DFT results

compound  space group  case  functional  result  observed
Na12Ti2SiS12  P-421c  gap: HSE06, wavelength: 589, thickness: 500  r2SCAN with independent particles and HSE06's gap, at 589 nm  refractive index at 589 nm, if that lies below the direct gap 2.13; birefringence at 589 nm, if that lies below the direct gap 0.052  -
Cs2RbI3  P-3m1  -  LDA  bulk modulus 17 GPa  -
Li2VCl4  Imma  -  r2SCAN+U  net magnetic moment 0.00 μB per atom  -
NbV intermetallic  No. 221  -  PBEsol  bulk modulus 187 GPa  NbV (alloy, Im-3m): bulk modulus 153.8 GPa (from elastic constants measured by in-situ neutron diffraction)
Y14Al19B6 (yttrium aluminum boride)  No. 164  -  r²SCAN  density 4.08 g/cm³; cohesive energy 4.71 eV/atom; states at Fermi level 0.478 per eV per atom  -
UIn3 intermetallic  No. 221  no spin  r²SCAN  volume 24.0 Å³ per atom  UIn3 (Pm-3m): volume 24.35 Å³/atom (diffraction)
anti-CdI2-type tantalum hemicarbide  -  -  PBEsol  volume 13.6 Å³ per atom  volume 13.77 Å³/atom (293 K, diffraction)
Ca2ScAlO5 (calcium scandium aluminum oxide)  No. 9  -  r²SCAN  shear modulus 65 GPa; Young's modulus 167 GPa  -